Calculated properties

In4P3As [P-43m] by PBEsol (remark: without LO-TO splitting) => highest-frequency Γ mode without LO–TO splitting 310 cm^-1
Mg2TiO4 [C2/m] by r2SCAN (remark: without LO-TO splitting) => highest-frequency Γ mode without LO–TO splitting 745 cm^-1; vs experiment: Mg2TiO4 (alloy, Fd-3m): highest zone-centre phonon 728 cm⁻¹ (Raman spectroscopy)
ZrTiTe4 [C2/m], +1.2% uniaxial strain along [100] by rVV10 (remark: without LO-TO splitting) => highest-frequency Γ mode without LO–TO splitting 227 cm^-1
MnScAlS4 [Imma] by r2SCAN (remark: without LO-TO splitting) => highest-frequency Γ mode without LO–TO splitting 415 cm^-1
BaMgAl [I4/mmm], -2% uniaxial strain along [110] by r2SCAN (remark: without LO-TO splitting) => highest-frequency Γ mode without LO–TO splitting 297 cm^-1
Ti2Se [P63/mmc], -2.4% biaxial strain in the (0001) plane by HSE06 (remark: without LO-TO splitting) => highest-frequency Γ mode without LO–TO splitting 353 cm^-1
ScAgGa [P-6m2] by HSE06 (remark: without LO-TO splitting) => highest-frequency Γ mode without LO–TO splitting 212 cm^-1
PbTa4O11 [R32] by r2SCAN (remark: without LO-TO splitting) => highest-frequency Γ mode without LO–TO splitting 893 cm^-1